First-principles data

tetragonal Ir₂SrSb₂ (space group P4/nmm) by r²SCAN → volume per atom 22.1 Å^3/atom
orthorhombic C₄H₅NO₂S₂ (space group P2₁2₁2₁) by r²SCAN+rVV10 → volume per atom 10.6 Å^3/atom; vs measured: volume = 11.33 Å³/atom (296 K, diffraction)